Calculated properties

α-quartz silica (space group P3₁21), +1% equibiaxial strain in (0001) by BKS (force field) -> atomic volume 12.9 Å^3/atom [experiment: unstrained SiO2 (P3221): volume = 12.54 Å³/atom (diffraction)]
hexagonal beryllium nitride by r²SCAN -> atomic volume 6.8 Å^3/atom [experiment: Be3N2 (Ia-3): volume = 6.75 Å³/atom (diffraction)]
BaAg₂CdSb₂ (space group R3̄m) by r2SCAN+rVV10 -> atomic volume 27.6 Å^3/atom
wurtzite aluminum nitride (space group P6₃mc) by PBE -> atomic volume 10.6 Å^3/atom [experiment: volume = 10.43 Å³/atom (diffraction)]
TlTaB₂O₆ (space group Ama2) by r²SCAN -> atomic volume 14.0 Å^3/atom
ZnO (space group F-43m) by PBEsol -> atomic volume 11.8 Å^3/atom [experiment: ZnO (P63mc): volume = 11.90 Å³/atom (293 K, diffraction)]
AcRuSn₂ (space group Cmcm) by r²SCAN -> atomic volume 26.7 Å^3/atom
α-titanium (space group P6₃/mmc), -2.4% equibiaxial strain in (0001) by r²SCAN -> atomic volume 16.8 Å^3/atom [experiment: unstrained Ti (P63/mmc): volume = 17.66 Å³/atom (diffraction)]